Task: estimate the r²SCAN result for AlGaRuNi (Pmmm, #47) (remark: metallic, and in good metals electrons carry most of the heat).
Answer: κel at room temperature from the Wiedemann–Franz relation 130 W/m·K, B/G ratio 1.85, longitudinal speed of sound 6.44 km s⁻¹, shear wave velocity 3.61 km s⁻¹, Debye-averaged speed of sound 4.02 km s⁻¹, θD 514 K and minimum lattice thermal conductivity 1.4 W/m·K

Task: estimate the r²SCAN result for Ga3Ag2Mg (Cmmm, #65).
Answer: n(Ag 4d) per atom summed over filled states 9.8, occupied Ag 4d band center relative to the Fermi level -5.58 eV, n(Ga 4s) per atom summed over filled states 1.4, occupied Ga 4s band center relative to the Fermi level -5.98 eV, n(Ga 4p) per atom summed over filled states 2.3 and occupied Ga 4p band center relative to the Fermi level -3.88 eV

Task: estimate the r²SCAN result for Sc4HfTiIr6 (C2/m) (-1% biaxial strain in the (100) plane).
Answer: longest Sc–X distance (X = first-shell neighbor) 3.372 angstrom and out-of-plane strain ε⊥ for the (100) orientation 0.891 %

Task: estimate the HSE06 result for orthorhombic Sb2Se3 (Pnma).
Answer: theoretical Eg 1.41 eV
When it is measured, the band gap is 1.29 eV (orthorhombic, (Sb4Se6)n ribbons along c, single crystal, 300 K, optical absorption).

Task: estimate the r²SCAN result for Al2Au3Cu3 (Pmmm, #47).
Answer: absorption cross section per unit volume of a small sphere in water from 400 to 700 nm 23 μm²/μm³ and absorption cross section per unit volume of a small sphere in water from 700 to 1350 nm 2.3 μm²/μm³

Q: What does r2SCAN+rVV10 give for Na2TlNbBr8 (P-1)?
A: The theoretical Eg is 0.76 eV.

Task: estimate the r2SCAN+rVV10 result for a (02-21)-oriented surface of NbTeI (R3m, #160) (remark: may be polar).
Answer: surface energy per unit area 0.43 J m⁻²

Task: estimate the PET-OMat-S (machine-learned potential) result for Ni3Cu5 (P4mm).
Answer: enthalpy of formation 0.01 eV atom⁻¹

Task: estimate the r²SCAN result for IrCoGe (Pnma, #62).
Answer: Co-site Vzz 2.78 ×10²¹ V/m², Co quadrupolar asymmetry parameter ηQ 0.52, unsigned quadrupole coupling constant (QCC) of Co 28.3 MHz, highest ν_NQR(Co) 5.89 MHz, Ge-site Vzz 7.78 ×10²¹ V/m² and Ge quadrupolar asymmetry parameter ηQ 0.09

Task: estimate the r²SCAN result for ScSeS (C2/m, #12).
Answer: 44 component of the elastic stiffness tensor in Voigt notation 27.5 GPa, 55 component of the elastic stiffness tensor in Voigt notation 19.0 GPa, 66 component of the elastic stiffness tensor in Voigt notation 23.7 GPa, 15 component of the elastic stiffness tensor in Voigt notation 15.4 GPa, 25 component of the elastic stiffness tensor in Voigt notation 0.9 GPa and 35 component of the elastic stiffness tensor in Voigt notation -9.0 GPa

Q: What does r²SCAN give for TiW2N3 (R32)?
A: The ρ is 12.81 g/cc, the energy of cohesion is 6.74 eV atom⁻¹ and the DOS at the Fermi level is 0.37 per eV per atom.

Q: What does r²SCAN give for NiTi2Si2 (C2/m, #12)?
A: The B0 is 171 GPa.

Task: estimate the r2SCAN+rVV10 result for the (20-1) surface of FeTaTe3 (P21/m) (ending in Te over Ta, Te and Fe).
Answer: outward relaxation of surface Te atoms relative to the slab center -0.14 angstrom

Q: What does r²SCAN give for PtFe8Ti3 (P3m1, #156)?
A: The resistivity × MFP, worst axis is 22.0 ×10⁻¹⁶ Ω m² and the current spin polarisation P is 40 %.

Task: estimate the HSE06 + SOC result for holes in RhSbAs (P21/c).
Answer: S at carrier concentration 1e+18 cm⁻³ and T = 300 K 543 uV/K, S at carrier concentration 1e+19 cm⁻³ and T = 300 K 348 uV/K, S at carrier concentration 1e+20 cm⁻³ and T = 300 K 173 uV/K and S at carrier concentration 1e+21 cm⁻³ and T = 300 K 57 uV/K

Q: What does optB88-vdW give for NbSi (Pnma, #62) (remark: doubtful: it includes the strain energy of another functional's geometry)?
A: The enthalpy of formation is -0.43 eV atom⁻¹.

Q: What does HSE06 give for GaInTeO6 (P-31c, #163)?
A: The theoretical minimum direct band gap is 3.57 eV, the theoretical Eg (with SOC) is 3.40 eV and the theoretical smallest direct gap including spin–orbit coupling (SOC) is 3.57 eV.

Task: estimate the r2SCAN+rVV10 result for IrCa2Si (R3m, #160).
Answer: absorption cross section per unit volume of a small sphere in water from 400 to 700 nm 30 μm²/μm³ and absorption cross section per unit volume of a small sphere in water from 700 to 1350 nm 13 μm²/μm³

Task: estimate the r²SCAN result for a (100)-oriented surface of Y6As3PSe2 (C2/m, #12) (outermost layer Y2AsSe, subsurface Y2AsP).
Answer: outward relaxation of surface Y atoms relative to the slab center -0.12 angstrom, outward relaxation of surface Se atoms relative to the slab center 0.10 angstrom and outward relaxation of surface As atoms relative to the slab center 0.09 angstrom

Task: estimate the r2SCAN+rVV10 result for Sr2BaGe3S9 (P-1, #2).
Answer: electron effective mass at 10° from [110] 0.92 mₑ, electron effective mass at 21° from [1−10] 2.1 mₑ and electron effective mass along a direction 11° from [001] 3.6 mₑ

Q: What does r2SCAN+rVV10 give for RuMg2Si (P6_3/mmc, #194)?
A: The enthalpy of formation is -0.33 eV atom⁻¹.

Q: What does r²SCAN give for SrZnOTe (P63mc)?
A: The κ_lat along the highest-conductivity axis (T = 300 K, r²SCAN) is 5.89 W/m·K.

Q: What does r²SCAN give for Au2Tb5Sb (I4/mcm, #140)?
A: The DOS at EF with SOC is 0.80 per eV per atom.

Task: estimate the r²SCAN result for Ir2Cr3KS8 (C2/m, #12).
Answer: volume 18.9 Å^3/atom

Q: What does r²SCAN give for an Au substitutional on Mo in MoVO5 (P4/n, #85) (1/4 substitution) (remark: doubtful: it includes the strain energy of another functional's geometry)?
A: The substitution energy is 7.49 eV.

Task: estimate the r²SCAN result for ordered YTe0.25S0.75 (P6_3/mmc, #194).
Answer: energy below which phonons contribute half of the electrical resistivity at 77 K 14 meV

Q: What does PBEsol give for ZnAgCaSi2 (I-4m2, #119) ((001) in-plane biaxial strain of +3%, no out-of-plane cell relaxation)?
A: The wavenumber of the lowest-lying optical phonon at the Brillouin zone centre (negative if imaginary) is 72.63 cm-1.

Q: What does r²SCAN give for GaPdZr6 (Pm-3, #200)?
A: The average QTAIM atomic volume of Zr is 18.7 Å³, the average QTAIM atomic volume of Pd is 27.1 Å³ and the average QTAIM atomic volume of Ga is 25.1 Å³.

Q: What does r²SCAN give for LaAu3Bi (Cmcm)?
A: The unscreened plasma energy of the conduction electrons is 4.65 eV, the minimum unscreened plasma energy over polarizations is 2.74 eV, the lowest plasmon energy ħω_pl is 11.31 eV, the −ε1/ε2 at 633 nm is 0.30, the solar absorptivity of the opaque material is 36 % and the VLT (10 nm film) is 27 %.

Task: estimate the r²SCAN result for AcBa2KF8 (I-4m2, #119).
Answer: enthalpy of formation -4.11 eV atom⁻¹

Task: estimate the r²SCAN result for Zr2GdLaO7 (Imma, #74).
Answer: volume 13.9 Å^3/atom

Q: What does r2SCAN+rVV10 give for AlHgTeBr (P3m1, #156)?
A: The formation energy relative to the convex hull is 84 meV atom⁻¹, the energy of cohesion is 2.69 eV atom⁻¹, the ρ is 5.39 g/cc and the DFT+SOC formation energy is -0.540 eV atom⁻¹.